For neodymium, the electron affinity is 0.097 eV. For sulfur, the electron affinity is 2.08 eV.